First-principles data

PbFeP2O7 in P21/c by r²SCAN+U shifted to the HSE06 gap -> long-wavelength index of refraction 1.80, ε$_{inf}$ 3.25, refractive index n (λ = 589 nm) 1.83, Δn(λ → ∞) 0.013, optical birefringence at 589 nm 0.015, V-number 42
tetragonal intermetallic Fe$_{2}$CoRh in P4/mmm by r²SCAN -> EFG V$_{zz}$ (Fe) 1.13 ×10²¹ V/m², η$_{Q}$(Fe) 0.96, EFG V$_{zz}$ (Co) 0.50 ×10²¹ V/m², η$_{Q}$(Co) 0.00, Co quadrupolar coupling magnitude 5.04 MHz, max. NQR freq. (Co) 1.08 MHz
tetragonal NaLi$_{2}$CuBr$_{4}$ (sodium lithium copper bromide) in I$\bar{4}$2m, bromine vacancy defect, in equilibrium with the phases into which the crystal would decompose by r²SCAN+rVV10 with HSE06 band edges (remark: further charges may be stable) -> formation energy for E$_{F}$ in the middle of the band gap 2.55 eV
kagome-staircase manganese(II) orthovanadate by r²SCAN+U -> volume 11.9 Å³/atom [experiment: volume 11.99 Å³/atom (diffraction)]
amorphous Zr36Hf35Al29 oxide by r²SCAN+rVV10 (remark: a learned potential made the glass; this method failed its lab check; its conductivities tend to be low) -> harmonic Allen-Feldman heat conductivity at 300 K 0.933 W m-1 K-1, coefficient of thermal diffusivity at 300 K 0.365 mm²/s
Fm-3m NaI(100)/I-42m Cu2ZnGeS4(001) by r²SCAN+rVV10 -> interface separation energy 0.29 J/m2, closest atomic contact across the interface 2.66 Å, dipole potential step across the interface -0.60 eV
tetragonal Sr$_{2}$Ni$_{3}$CuAs$_{4}$ (strontium nickel copper arsenide) in P$\bar{4}$m2 by r²SCAN -> K$_{0}$ 96 GPa
orthorhombic Sc$_{3}$Cu$_{4}$Si$_{4}$ (scandium copper silicide) in Immm by r²SCAN -> K$_{0}$ 129 GPa
SiAsTe3 in R-3 by r²SCAN+rVV10 -> hull distance 2 meV per atom, cohesive energy per atom 3.13 eV per atom, D$_{calc}$ 5.43 g cm⁻³, E$_{form}$ (SOC) -0.048 eV per atom
orthorhombic intermetallic Ag$_{5}$Al$_{3}$ in Pmm2 by r²SCAN -> unscreened plasma frequency 7.19 eV, rms electron group velocity at E$_{F}$ 10.4 ×10⁵ m/s, ρλ 10.3 ×10⁻¹⁶ Ω m², minimum unscreened plasma frequency 6.57 eV, maximum Drude plasma frequency 7.85 eV, ρ$_{0λ}$ along the best axis 8.99 ×10⁻¹⁶ Ω m²
CaCu2In5 in Immm by r²SCAN -> volume 22.3 Å³/atom
tetragonal intermetallic HfMoCu in P4/nmm by r²SCAN -> volume 16.1 Å³/atom
tetragonal CdGeBi$_{2}$ in I$\bar{4}$2d, on the lattice of HgGeBi2 by GGA-PBEsol -> density of electronic states g(E) within roughly 0.2 eV on either side of the Fermi level 0.122 states/eV per atom
triclinic K$_{2}$B$_{4}$O$_{5}$(OH)$_{4}$·H$_{2}$O in P$\bar{1}$ by r²SCAN -> hull distance 0.0 meV per atom, cohesive energy per atom 5.09 eV per atom, D$_{calc}$ 2.14 g cm⁻³
orthorhombic CsTaB$_{2}$O$_{6}$ in Pmn2$_{1}$, tantalum-site titanium by HSE06 (remark: further charges may be stable) -> (+/0) donor level above the valence band 1.30 eV, (+/0) donor level below the conduction band 3.63 eV, (0/-) acceptor level above the valence band 1.36 eV, (0/-) acceptor level below the conduction band 3.57 eV, (-/2-) double acceptor level above the valence band 4.88 eV, (-/2-) double acceptor level below the conduction band 0.05 eV
triclinic MnGeO in P1 by r²SCAN -> C$_{44}$ 33.0 GPa, C$_{55}$ 30.2 GPa, C$_{66}$ 26.0 GPa, C$_{14}$ 6.6 GPa, C$_{15}$ -1.2 GPa, C$_{16}$ -0.8 GPa